DFT results

| Crystal | Space group | expt. | Functional | Remark | E_form [eV per atom] |
|---|---|---|---|---|---|
| GaAl2P3 | #119 | - | r²SCAN+D3(BJ) | doubtful: it includes the strain energy of another functional's geometry | -0.65 |
| Ag2HgBr4 | #65 | - | DFT (PBEsol) | - | -0.34 |
| Sr6GaGe | #174 | - | DFT (r2SCAN) | - | -0.33 |
| Sc3AlGa2N6 | #12 | - | PET-OMAD-S (machine-learned potential) | - | -1.30 |
| chalcopyrite CdGeP2 | #122 | formation enthalpy = -97.2 kJ/mol | hybrid DFT (HSE06) | - | -0.16 |
| Li2PtI6 | #148 | - | optB86b-vdW | - | -0.65 |
| FeBeB | #189 | - | DFT (r2SCAN) | - | -0.25 |
| CsLi2AcF6 | #225 | - | DFT (r2SCAN) | - | -3.54 |
| Lu2ZnO4 | #227 | - | DFT (r2SCAN) | - | -3.08 |
| Ta2TiC3 | #139 | - | DFT (PBE) | - | -0.78 |
| C14 Laves phase MgZn2 | - | formation enthalpy = -32.7 kJ/mol (298 K, tin solution calorimetry) | DFT (LDA) | - | -0.16 |
| Cu2MgO4 | P-1 | - | DFT (LDA) | - | -1.28 |